First-principles data

| Compound | Space group | Theory | Result | observed |
|---|---|---|---|---|
| C2Mn5 | C2/c | r2SCAN | C local moment -0.09 μB | - |
| MnPt6Ga | P4/mmm | r2SCAN | Mn local moment 4.09 μB | - |
| Mn3Pd4Pt | Cmmm | r2SCAN | Pt local moment 0.10 μB | - |
| FeGa2Ir4Ni | P4/mmm | r2SCAN | Fe local moment 3.42 μB; Ni local moment 1.08 μB; Ir local moment 0.51 μB | - |
| LuMnO3 (lutetium manganite) | Pnma | r2SCAN+U | Mn local moment 3.34 μB | ordered moment 3.37 μB (for Mn, 8 K, neutron powder diffraction) |
| CoMnO3 | C2/m | r2SCAN+U | Co local moment 2.50 μB; Mn local moment -2.51 μB | - |
| FeMg30NiO32 | P4/mmm | r2SCAN+U | Ni local moment -1.68 μB; Fe local moment 3.42 μB | - |
| Fe2GaNi6 | C2/m | r2SCAN | Fe local moment 3.05 μB; Ga local moment -0.04 μB | - |